Crystal; Space group; System; Method; Remark; Result; measured
Zr9O2N4; P-3c1, trigonal; -; r2SCAN; -; "electrons per atom (filled shells, Zr 4d) 2.7; band centre from the Fermi level (filled shells, Zr 4d) -2.47 eV; electrons per atom (filled shells, O 2p) 4.9; band centre from the Fermi level (filled shells, O 2p) -6.86 eV; electrons per atom (filled shells, N 2p) 4.1; band centre from the Fermi level (filled shells, N 2p) -4.85 eV"; -
Ge13C; I-4m2; +1% biaxial strain in the (001) plane; r2SCAN; -; lowest optical phonon at the zone centre (negative if imaginary) 52.34 cm⁻¹; -
LaCo4Cu; P-6m2, hexagonal; -; r2SCAN; -; magnetic moment 1.0 μB/atom; -
YPS4; I4_1/acd, tetragonal; (101) surface plane, slab: large; learned potential, on a structure that it relaxed and DFT didn't; -; adsorption energy of CO by a learned potential, on a structure that it relaxed and DFT didn't -0.55 eV; -
Tl2PbO4; Fd-3m, cubic; -; r²SCAN shifted to the HSE06 gap; -; "direct absorption at 589 nm 0.00 per μm; efficiency of an ideal solar cell 0.5 μm thick by direct absorption 15.3 %"; -
Pt2Au3; R-3m, rhombohedral; -; rMS-RPBEl; -; density of states within about 0.2 eV of the Fermi level 0.450 states/eV per atom; -
Ba2MgBi2; Cmc21; at 600 K; r²SCAN+rVV10; -; "frequency below which heat is carried (50%) 27 cm-1; frequency below which heat is carried (90%) 65 cm-1"; -
Rb2Hg3Sn2S8; P2_1/c, monoclinic; -; r²SCAN+rVV10; -; "mean Bader basin volume (Rb) 28.0 Å³; mean Bader basin volume (Hg) 25.8 Å³; mean Bader basin volume (Sn) 18.3 Å³; mean Bader basin volume (S) 32.4 Å³"; -
Sr2Pt2Cd; Immm, orthorhombic; (001) surface plane, Sr termination above Pt2Cd; r2SCAN; -; outer atoms move out from slab middle (Sr) -0.12 Å; -
NbSn2; Fddd, orthorhombic; (011) surface plane; r2SCAN; -; work function 4.2 eV; -
ordered Mg4.5Zn0.5Ga; P4/mmm, tetragonal; -; r2SCAN; -; "states at the Fermi level per eV per atom of its element (Zn 3d) 0.006; states at the Fermi level per eV per atom of its element (Ga 4s) 0.051; states at the Fermi level per eV per atom of its element (Ga 4p) 0.62"; -
Sn3GeS2Se6; P3m1; -; LDA; -; lowest optical phonon at the zone centre (negative if imaginary) 18.24 cm⁻¹; -
CH3CoNa3O7P2; P2_1/m, monoclinic; -; r²SCAN+rVV10; -; "field gradient Vzz (Co) 11.3 ×10²¹ V/m²; field gradient's asymmetry (Co) 0.94; quadrupole coupling size (Co) 115 MHz; highest NQR line (Co) 22.3 MHz; field gradient Vzz (C) -0.39 ×10²¹ V/m²; field gradient's asymmetry (C) 0.56"; -
K4W2OCl10; I4/mmm, tetragonal; -; r²SCAN+U+rVV10; -; "shear modulus 10.8 GPa; Young's modulus 27.5 GPa; Poisson ratio 0.27; density 3.40 g/cm³; hydrostatic bulk modulus 19.8 GPa; universal anisotropy index 0.35"; -
Ag5In3; C2/c; -; r2SCAN; -; states at the Fermi level 0.29 per eV per atom; -
ordered Sn0.5Ge0.25Si0.25; P-4m2, tetragonal; -; PBEsol; -; bulk modulus 56 GPa; -
MgIn2VF6; Fm-3m, cubic; -; r²SCAN+U; -; "Curie temperature 1.3 K; mean field temperature 1.7 K; Curie Weiss temperature 1.7 K; magnon bandwidth 0.39 meV; spin wave stiffness 1.6 meV Å²; exchange stiffness 0.01 pJ/m"; -
CdIn2Br4; Pbam, orthorhombic; (101) surface plane; r2SCAN; -; surface energy 0.1 J/m2; -
cubic perovskite SrSiO3; -; -; PBEsol; -; volume 10 Å³/atom; SrSiO3 (C2/c): volume = 14.92 Å³/atom (293 K, diffraction)
melt-quenched amorphous Fe55Co22Mo10B13 (at.%); -; -; r2SCAN; a learned potential made the glass; "harmonic heat capacity (100 K) 0.225 J/(g K); harmonic heat capacity (150 K) 0.310 J/(g K); harmonic heat capacity (200 K) 0.357 J/(g K); harmonic heat capacity (250 K) 0.386 J/(g K); harmonic heat capacity (300 K) 0.404 J/(g K); harmonic heat capacity (400 K) 0.425 J/(g K)"; -
K2CdBr3Cl; Immm; -; r²SCAN+rVV10 shifted to the HSE06 gap; -; "refractive index at 589 nm (along a) 1.75; refractive index at 589 nm (along b) 1.78; refractive index at 589 nm (along c) 1.78"; -
Ti2V3C4; C2/m, monoclinic; (31-2) surface plane; r2SCAN; -; surface energy 1.8 J/m2; -
Sn2SO2; Cm, monoclinic; -; rVV10; -; highest zone-centre vibration of the computed cell 570.7 cm⁻¹; -
LaBiV2O8; I-4m2, tetragonal; -; r2SCAN; -; volume 15 Å³/atom; -
PbCrO(BO3); Pnma, orthorhombic; -; r²SCAN+U; -; "Neel temperature 6.1 K; mean field temperature 13 K; Curie Weiss temperature 3.3 K; magnon bandwidth 4.8 meV; fastest magnon speed 0.50 km/s; slowest magnon speed 0.31 km/s"; Curie-Weiss temperature = -45 K
CrAs; P6_3/mmc, hexagonal; -; r²SCAN+rVV10; -; "largest atomic moment 2.80 μB; magnetisation 0.00 T; size of the spin polarisation at Fermi level 0.00 %; lead of parallel spins over the best other order -31.8 meV per magnetic atom"; "CrAs (MnP type, Pnma): ordered moment = 1.67 μB (for Cr, double helix); CrAs (zincblende, F-43m): saturation magnetisation = 0.704 T"
ordered CdSe0.25S0.75; Amm2, orthorhombic; -; r2SCAN; -; volume 28 Å³/atom; -
VO2; I4/m, tetragonal; -; r²SCAN+U; -; elastic constant (C16) 5.1 GPa; -
Li2ScUS4; P2/m, monoclinic; -; r2SCAN; -; magnetic moment 0.4 μB/atom; -
CuCo5Te8; F-43m, cubic; -; r2SCAN; -; magnetic moment 0.1 μB/atom; -
MgZn4Se5; P3m1; (10-10) surface, ending in Mg2Zn3Se5 over Zn5Se5, from the bulk band edges; HSE06; -; surface ionization energy 6.2 eV; -
Ca2MgO3; P-3m1, trigonal; -; r2SCAN; -; "electron mass (in the ab plane) 0.61 m_e; electron mass (along c) 1.0 m_e"; -